First-principles data

Q: What does r2SCAN+rVV10 give for a (201̄) slab of Zr₂TiTe₆ [C2/m, No. 12] (top layer 3 Te, then Zr₂Ti)?
A: The E_vac − E_F is 5.05 eV.

Q: What does r2SCAN+U give for DyCrTeO₆ [P3̄1c, No. 163]?
A: The rms displacement of Dy along c at 298 K is 0.059 Å, the u_rms of Dy perpendicular to c at 298 K is 0.069 Å, the rms displacement of Cr along c at 298 K is 0.067 Å, the u_rms of Cr perpendicular to c at 298 K is 0.054 Å, the rms displacement of Te along c at 298 K is 0.059 Å and the u_rms of Te perpendicular to c at 298 K is 0.050 Å.

Task: estimate the r2SCAN result for Ba₂N₂F [C2/c, No. 15].
Answer: rms displacement of F along the a axis at 298 K 0.136 Å, √⟨u_b²⟩ of F at 298 K 0.159 Å and rms displacement of F along c at 298 K 0.145 Å

Q: What does r2SCAN with HSE06 band edges give for a lithium-on-calcium substitution in nordenskiöldine (CaSn(BO₃)₂) (remark: further charges may be stable)?
A: The emission linewidth at 300 K for electron capture by the 0 charge state is 0.83 eV.

Q: What does WC give for FeRuSi₄ [P4/mmm, No. 123] (1/1 superlattice)?
A: The density of electronic states g(E) within roughly 0.4 eV on either side of the Fermi level is 0.358 states/eV per atom.

Task: estimate the r2SCAN result for Hf₃ZrSi₄ [Pm, No. 6].
Answer: interband ε_2 at 3 eV 14 and interband ε_2 at 5 eV 13

Q: What does r2SCAN+rVV10 give for NaTl2GaI4 [P2/m]?
A: The mean Bader atomic volume of sodium is 10.5 Å³, the mean Bader atomic volume of thallium is 33.4 Å³, the mean Bader atomic volume of gallium is 24.6 Å³ and the mean Bader atomic volume of iodine is 50.0 Å³.

When AgInS2 (R-3m) is measured, the volume is 19.76 Å³/atom (diffraction).
Task: estimate the r2SCAN result for AgInS₂ [Fd3̄m, No. 227].
Answer: V/N 19.9 Å³ per atom

Task: estimate the r2SCAN+rVV10 result for Cd(0001) deposited on Al₂O₃(0001) (corundum structure) (remark: this method failed a lab check: a work of adhesion's change between two substrates).
Answer: ideal work of separation (W_sep) 0.810 J/m2

Q: What does Boltzmann equation in r2SCAN give for LiBe₄P₃ [Cmcm, No. 63] (temperature: 300)?
A: The mean κ_lat at T = 300 K obtained by solving the phonon Boltzmann equation with r2SCAN force constants is 12.20 W m-1 K-1, the κ_lat along the lowest-conductivity axis (T = 300 K, r²SCAN) is 9.10 W m-1 K-1, the r2SCAN anisotropy ratio (max/min) of the lattice thermal conductivity κ_L at 300 K is 1.91, the mean relative phonon linewidth at 300 K (r2SCAN) is 1.5 % and the wave-like tunneling fraction of the lattice thermal conductivity at 300 K from the Boltzmann transport equation with r2SCAN is 3.57 %.

Q: What does r2SCAN give for Zr₃ZnS [Cmcm, No. 63]?
A: The calculated density is 6.25 g cm⁻³, the decomposition energy (negative if stable) is 7 meV per atom, the energy of cohesion is 5.17 eV per atom and the DOS(E_F) is 0.85 per eV per atom.

Task: estimate the HSE06 with spin–orbit coupling result for mobile electrons in AuSiAs [C2, No. 5].
Answer: thermoelectric power at 900 K and a carrier density of 1e+18 cm⁻³ -254 μV K⁻¹, thermoelectric power at 900 K and a carrier density of 1e+19 cm⁻³ -465 μV K⁻¹, thermoelectric power at 900 K and a carrier density of 1e+20 cm⁻³ -284 μV K⁻¹ and thermoelectric power at 900 K and a carrier density of 1e+21 cm⁻³ -117 μV K⁻¹